Computed values

Q: What does r²SCAN give for Pt6SiGe3 (C2/m, No. 12) (+1.6% strain along the [100] axis, no transverse cell relaxation) (remark: without LO-TO splitting)?
A: The highest-frequency Γ mode without LO–TO splitting is 270 1/cm.

Task: estimate the r²SCAN+U result for CaIn2CrF6 (Pmmn) (remark: has imaginary modes; without LO-TO splitting).
Answer: highest-frequency Γ mode without LO–TO splitting 518 1/cm

Task: estimate the r²SCAN result for Cs2C2O4 (P21/c) (remark: without LO-TO splitting).
Answer: highest-frequency Γ mode without LO–TO splitting 1594 1/cm

Q: What does GGA-PBEsol give for NaCuC2 (P4/mmm, No. 123) (remark: without LO-TO splitting)?
A: The highest-frequency Γ mode without LO–TO splitting is 1969 1/cm.

Task: estimate the r²SCAN result for Pr4NS3Cl3 (P6_3mc, No. 186) (remark: without LO-TO splitting).
Answer: highest-frequency Γ mode without LO–TO splitting 510 1/cm

Task: estimate the SevenNet-l3i5 (machine-learned potential) result for D03 Fe3Ga (Fm-3m) (+6.75% shear strain between [001] and [110]) (remark: without LO-TO splitting).
Answer: highest-frequency Γ mode without LO–TO splitting 273 1/cm

Q: What does r²SCAN+rVV10 give for AgAuS (P2_1/m, No. 11) (remark: has imaginary modes; without LO-TO splitting)?
A: The highest-frequency Γ mode without LO–TO splitting is 322 1/cm.

Task: estimate the MACE-MPA-0 (machine-learned potential) result for MgSc2HfO6 (R3, No. 146) (remark: without LO-TO splitting).
Answer: highest-frequency Γ mode without LO–TO splitting 650 1/cm

Q: What does MACE-MPA-0 (machine-learned potential) give for Mg4InGaAs2N8 (Pm, No. 6) (remark: without LO-TO splitting)?
A: The highest-frequency Γ mode without LO–TO splitting is 716 1/cm.

Q: What does r²SCAN give for LiGaS2 (Pna21) (remark: without LO-TO splitting)?
A: The highest-frequency Γ mode without LO–TO splitting is 401 1/cm.

Q: What does GAM give for MgNiP (P-6m2, No. 187) (remark: without LO-TO splitting)?
A: The highest-frequency Γ mode without LO–TO splitting is 393 1/cm.

Task: estimate the r²SCAN+U result for MnScIrO6 (P-31c, No. 163) (remark: without LO-TO splitting).
Answer: highest-frequency Γ mode without LO–TO splitting 598 1/cm

Task: estimate the HSE06 result for AuCuGa2O4 (P-6m2, No. 187) (at a pressure of 4 GPa) (remark: without LO-TO splitting).
Answer: highest-frequency Γ mode without LO–TO splitting 770 1/cm

Task: estimate the HSE06+D3 result for hexabromodisilane (R-3, No. 148) (at a pressure of 4 GPa) (remark: without LO-TO splitting).
Answer: highest-frequency Γ mode without LO–TO splitting 590 1/cm

Q: What does HSE06 give for YScZn4 (C2/m) (remark: without LO-TO splitting)?
A: The highest-frequency Γ mode without LO–TO splitting is 218 1/cm.

Q: What does r²SCAN give for Al2GeS (I-42d) (remark: without LO-TO splitting)?
A: The highest-frequency Γ mode without LO–TO splitting is 400 1/cm.

Q: What does PET-OMat-S (machine-learned potential) give for InAl5P6 (P3m1, No. 156) (remark: without LO-TO splitting)?
A: The highest-frequency Γ mode without LO–TO splitting is 462 1/cm.

Q: What does r²SCAN give for K3ScCl6 (R-3, No. 148) (+2.4% uniaxial strain parallel to [0001]) (remark: without LO-TO splitting)?
A: The highest-frequency Γ mode without LO–TO splitting is 284 1/cm.

Q: What does HSE06 give for HfTaAg (P4/nmm, No. 129) (remark: without LO-TO splitting)?
A: The highest-frequency Γ mode without LO–TO splitting is 177 1/cm.

Task: estimate the LDA result for BaSrAgBi (F-43m, No. 216) (remark: without LO-TO splitting).
Answer: highest-frequency Γ mode without LO–TO splitting 102 1/cm

Q: What does r²SCAN give for CuIrS2 (R-3m, No. 166) (remark: has imaginary modes; without LO-TO splitting)?
A: The highest-frequency Γ mode without LO–TO splitting is 448 1/cm.

Task: estimate the r²SCAN result for Zn4InGaO7 (P63/mmc) (+2.4% biaxial strain in the (0001) plane) (remark: without LO-TO splitting).
Answer: highest-frequency Γ mode without LO–TO splitting 629 1/cm

Q: What does GGA-PBEsol give for Mn2Fe2Ni (I4mm) (+1% uniaxial strain along [001]) (remark: doubtful; without LO-TO splitting)?
A: The highest-frequency Γ mode without LO–TO splitting is 308 1/cm.

Task: estimate the PET-OMat-S (machine-learned potential) result for ZnAlAsTe (R3m, No. 160) (remark: without LO-TO splitting).
Answer: highest-frequency Γ mode without LO–TO splitting 324 1/cm

Task: estimate the HSEsol result for Ta4WRe (P4/mmm, No. 123) (remark: without LO-TO splitting).
Answer: highest-frequency Γ mode without LO–TO splitting 209 1/cm

Task: estimate the revPBE+D3 result for potassium triniobate (Cmcm, No. 63) (remark: without LO-TO splitting).
Answer: highest-frequency Γ mode without LO–TO splitting 972 1/cm

Task: estimate the r²SCAN+D4 result for perovskite potassium cobalt fluoride (remark: without LO-TO splitting).
Answer: highest-frequency Γ mode without LO–TO splitting 445 1/cm
Measurements on it find a highest zone-centre phonon of 423 cm⁻¹ (at room temperature, by infrared reflectivity, on a single crystal).

Q: What does GGA-PBEsol give for SiGe (P63mc) (remark: without LO-TO splitting)?
A: The highest-frequency Γ mode without LO–TO splitting is 407 1/cm.
Experiment gives Si0.5Ge0.5 (diamond-type random alloy, Fd-3m) a highest zone-centre phonon of 490 cm⁻¹ (film, 300 K, Raman scattering).

Q: What does GGA-PBEsol give for chromium nitride (P6_3mc, No. 186) (remark: without LO-TO splitting)?
A: The highest-frequency Γ mode without LO–TO splitting is 716 1/cm.
In the lab, CrN (Fm-3m) shows a highest zone-centre phonon of 403 cm⁻¹ (film, 300 K, far-infrared ellipsometry).

Task: estimate the LDA result for K2Li2SeTe (P4mm, No. 99) (+1.2% uniaxial strain parallel to [110]) (remark: without LO-TO splitting).
Answer: highest-frequency Γ mode without LO–TO splitting 359 1/cm

Q: What does r²SCAN give for TaNO (C2/m) (-0.8% biaxial strain in the (001) plane) (remark: without LO-TO splitting)?
A: The highest-frequency Γ mode without LO–TO splitting is 984 1/cm.
Experimentally, unstrained TaNO (P21/c) has a highest zone-centre phonon of 835 cm⁻¹ (powder, Raman at ambient conditions).

Task: estimate the r²SCAN result for SrZnZr2N4 (Cmcm, No. 63) (remark: without LO-TO splitting).
Answer: highest-frequency Γ mode without LO–TO splitting 758 1/cm